Values from experiment

## YAl3 (BaPb3 type, R-3m, hexagonal axes, 36 atoms per cell)
Measured results
volume of the unit cell: 702.3 Å³

## Sn (β-Sn, I41/amd, 4 atoms per cell, polycrystal, matrix phase in melt-spun Sn-3.5Ag alloy, X-ray diffraction)
Measured results
volume of the unit cell: 108.2 Å³

## KRbC2 (Pnma, 16 atoms per cell, 298 K, laboratory powder X-ray diffraction)
Measured results
volume of the unit cell: 404.4 Å³

## Cu2ZrAl (Cu2MnAl type, Fm-3m, Z = 4)
Measured results
volume of the unit cell: 240.1 Å³

## Ba2MnB6O12 (R-3, hexagonal axes, 63 atoms per cell, diffraction)
Measured results
volume of the unit cell: 742 Å³

## TaPd2 (Immm, Z = 2, diffraction)
Measured results
volume of the unit cell: 92.16 Å³

## Ca5Au3 (I4/mcm, Z = 4, diffraction)
Measured results
volume of the unit cell: 890.6 Å³

## Pb2CCl2O3 (P4/mbm, Z = 4, diffraction)
Measured results
volume of the unit cell: 584.9 Å³

## CsLa2Ti2NbO10 (Dion-Jacobson layered perovskite, P4/mmm, Z = 1, powder, 297 K, neutron diffraction Rietveld)
Measured results
volume of the unit cell: 228.2 Å³

## K2PtCl6 (Fm-3m, Z = 4, 22 K, diffraction)
Measured results
volume of the unit cell: 902.9 Å³

## NaNpCO5 (Pmn21, 16 atoms per cell, diffraction)
Measured results
volume of the unit cell: 226.5 Å³

## NdMn2Si2 (I4/mmm, Z = 2, diffraction)
Measured results
volume of the unit cell: 167.3 Å³